Computed values

Q: What does r²SCAN with spin-orbit coupling give for TaMoTe4 (space group Pm, #6)?
A: The mean spin splitting at the Fermi level in r2SCAN is 140 meV.

Task: estimate the r²SCAN with the coupling to phonons result for LuThNH3 (space group P3m1, #156).
Answer: Sommerfeld coefficient γ in r2SCAN 11.53 mJ/(mol K²)

Task: estimate the r²SCAN+D4 result for ZrTe2Se (space group P2_1/m, #11).
Answer: density 6.21 g/cm³, energy above competing phases 46 meV/atom and states at Fermi level 0.12 per eV per atom

Q: What does r²SCAN+rVV10 give for Ca2BCN (space group Cm)?
A: The volume is 14.2 Å³ per atom.

Q: What does r2SCAN meta-GGA give for Na2BeF4 (disodium tetrafluoroberyllate) (space group P-3m1, #164)?
A: The volume is 11.7 Å³ per atom.
As measured, Na2BeF4 (P21/c) has a volume of 12.51 Å³/atom (diffraction).

Task: estimate the r2SCAN meta-GGA result for Ba(BF4)2 (space group P422).
Answer: electronic permittivity by r2SCAN 1.83

Q: What does r2SCAN meta-GGA give for NbIrSi (space group Pnma, #62)?
A: The density is 11.72 g/cm³, the energy above competing phases is -211 meV/atom, the cohesive energy is 7.01 eV/atom and the states at Fermi level is 0.19 per eV per atom.

Task: estimate the r2SCAN meta-GGA result for Cu3Al (space group I4/mmm, #139).
Answer: density 7.50 g/cm³, energy above competing phases 2 meV/atom, cohesive energy 4.02 eV/atom and states at Fermi level 0.31 per eV per atom

Task: estimate the HSE06 hybrid DFT result for KNbWO6 (space group Ima2, #46).
Answer: calculated band gap 4.32 eV

Task: estimate the r2SCAN meta-GGA result for LiCaN (space group F-43m, #216).
Answer: calculated least direct gap 2.88 eV

Q: What does VASP (PBE) give for the As dopant in Al8Ga28N36?
A: The level above the valence edge is 0.2339 eV, the barrier to hole capture is 6.2e-05 eV, the DLTS peak temperature is 113 K and the radiative electron capture coefficient is 9.13 10⁻¹³ cm³/s.

Q: What does DFT (PBE) give for LiOsRh2 (space group Imm2, #44)?
A: The net magnetic moment is 0.00 μB per atom.

Q: What does HSE06 hybrid DFT give for CsSnCl3 (caesium tin chloride) (space group Cmc2_1, #36)?
A: The calculated least direct gap is 4.74 eV.
In the lab, CsSnCl3 (cubic perovskite, Pm-3m) shows a band gap of 2.83 eV (powder, 300 K, UV-visible diffuse reflectance).

Task: estimate the PBEsol+U result for RbNiF3 (rubidium nickel trifluoride) (space group P6_3/mmc, #194).
Answer: largest spin moment on one atom 1.753 μB

Task: estimate the r2SCAN meta-GGA result for ScAlTa2O8 (space group Cm, #8).
Answer: density 6.11 g/cm³, energy above competing phases 51 meV/atom and cohesive energy 7.15 eV/atom

Q: What does PW91 give for the (010) surface plane of orthorhombic caesium lead bromide (9.3 Å film)?
A: The surface electron affinity is 2.77 eV.

Task: estimate the PBE+rVV10L result for CsCl-type ScPt.
Answer: density of states within about 0.2 eV of the Fermi level 0.608 states/eV per atom, mean Fermi velocity 7.226 10⁵ m/s, Drude plasma energy (mean over directions) 7.158 eV and resistivity times mean free path, ρλ (mean over directions) 7.431 10⁻¹⁶ Ω m²

Task: estimate the r2SCAN meta-GGA result for LiBeCl3 (space group C2, #5).
Answer: density 1.92 g/cm³, energy above competing phases 41 meV/atom and cohesive energy 3.64 eV/atom

Task: estimate the rev-vdW-DF2 result for neutral interstitial oxygen in tetragonal bismuth(III) oxybromide (space group P4/nmm, #129) (24-atom cell, from the pure elements).
Answer: formation energy 0.58 eV

Q: What does r2SCAN meta-GGA give for Ti2O2F (space group I4/mmm, #139)?
A: The formation energy is -3.07 eV per atom.

Q: What does r2SCAN meta-GGA give for B2 MgAg (space group Pm-3m) (remark: without LO-TO splitting)?
A: The highest zone-center phonon frequency is 205 cm⁻¹.

Task: estimate the r²SCAN+U result for Mn2FeO3 (space group C2/c, #15).
Answer: calculated band gap 1.90 eV

Task: estimate the DFT (PBEsol) result for rock-salt LiBr (space group Fm-3m).
Answer: bulk modulus 29 GPa
Experiment gives it a bulk modulus of 23.8 GPa.

Task: estimate the DFT-LDA result for α-calcium metal (at 1.5 GPa).
Answer: volume 35.5 Å³ per atom
Experimentally, Ca (Fm-3m) at ambient pressure has a volume of 43.34 Å³/atom (diffraction).